tetragonal CdCu2SiS4 (space group #121) was studied in r2SCAN meta-GGA, where its volume per atom equals 19.1 Å3/atom. When CdCu2SiS4 (Pmn21) is measured, the volume is 19.24 Å³/atom (diffraction).
Within rVV10, trigonal Mo2TiSe2Te4 (space group #156) is found to have a volume per atom of 25.8 Å3/atom.
Within r2SCAN meta-GGA, tetragonal GaIr4Sc5 (space group #123) is found to have a volume per atom of 17.0 Å3/atom.
orthorhombic InHgBa (space group #44) was studied in r²SCAN+rVV10, where its volume per atom equals 31.3 Å3/atom.
hexagonal HfSe (space group #194) was studied in r2SCAN meta-GGA, where its volume per atom equals 19.2 Å3/atom.
Within MACE-MPA-0+D3(BJ) (machine-learned potential), orthorhombic H2HgNCl (space group #51) is found to have a volume per atom of 15.7 Å3/atom.
Within AM05, cubic VAlBa2O6 (space group #225) is found to have a volume per atom of 11.8 Å3/atom.
Within r2SCAN meta-GGA, rhombohedral RbAsF6 (rubidium hexafluoroarsenate) (space group #166) is found to have a volume per atom of 15.8 Å3/atom.
cubic InPd3 (space group #221) (-0.8% uniaxial strain along [110]) was studied in HSEsol, where its volume per atom equals 15.5 Å3/atom.
monoclinic CuAs7PS7Cl (space group #14) was studied in r²SCAN+rVV10, where its volume per atom equals 25.2 Å3/atom. In the lab, it shows a volume of 24.95 Å³/atom (123 K, diffraction).
orthorhombic NbTl3Se4 (space group #31) was studied in r²SCAN+rVV10, where its volume per atom equals 34.0 Å3/atom.
YCu2Si2 (space group I4/mmm) was studied in DFT (PBEsol), where its volume per atom equals 15.3 Å3/atom.